Tables give the electron affinity of hydrogen as 0.75 eV.

The electron affinity of helium is not positive, as its atom forms no stable anion.

Lithium has an electron affinity of 0.62 eV.

The electron affinity of beryllium is not positive, as its atom forms no stable anion.